Computed values

As measured, PdBi (P63/mmc) has a volume of 22.04 Å³/atom (diffraction). Within r2SCAN, monoclinic PdBi [C2/m, no. 12] is found to have a volume of 22.4 Å³/atom.
cubic Si4Ge3C [P-43m, no. 215] was studied in GFN1-xTB (tight binding), where its volume equals 19.5 Å³/atom.
triclinic V4O3(PO4)2 [P-1, no. 2] was studied in r2SCAN, where its volume equals 10.5 Å³/atom.
orthorhombic Cr2SeS2 [Immm, no. 71] was studied in r2SCAN+rVV10, where its volume equals 18.7 Å³/atom.
Within PBE, NaLi5Sb2 [P3m1] is found to have a volume of 21.5 Å³/atom.
Experiment gives PbTe (Fm-3m) a volume of 33.60 Å³/atom (diffraction). hexagonal lead(II) telluride (PbTe) [P-6m2, no. 187] was studied in PBEsol, where its volume equals 33.7 Å³/atom.
rhombohedral RhIr3B [R3m, no. 160] was studied in r2SCAN, where its volume equals 12.7 Å³/atom.
In the lab, unstrained LiZnN (F-43m) shows a volume of 9.67 Å³/atom (diffraction). Nowotny–Juza lithium zinc nitride (-1.5% biaxial strain in the (111) plane) was studied in LDA, where its volume equals 9.0 Å³/atom.
Within PBEsol, rhombohedral Nb3CN [R3m, no. 160] is found to have a volume of 12.5 Å³/atom.
monoclinic Cs3Cr2H3F6 [Cm, no. 8] was studied in r2SCAN+rVV10, where its volume equals 17.7 Å³/atom.
In experiments on unstrained MgO (Fm-3m), the volume is 9.34 Å³/atom (300 K, diffraction). periclase (magnesia) (+2.4% biaxial strain in the (001) plane) was studied in rigid-ion Morse (force field), where its volume equals 9.8 Å³/atom.
As measured, Sn (I4/mmm) has a volume of 29.51 Å³/atom (diffraction). bct tin [I4/mmm, no. 139] was studied in RPBE, where its volume equals 29.6 Å³/atom.
AuSn3 [Pm-3m] was studied in PET-OMAD-S (machine-learned potential), where its volume equals 23.7 Å³/atom.
hexagonal ScHfReC3 [P-6m2, no. 187] was studied in r2SCAN, where its volume equals 11.4 Å³/atom.
Rb5Ca2As3 [I4/mmm] was studied in PBE, where its volume equals 37.4 Å³/atom.
Measurements on LiAuSn (P63/mmc) find a volume of 19.01 Å³/atom (diffraction). Within r2SCAN, LiAuSn [Pnma] is found to have a volume of 19.2 Å³/atom.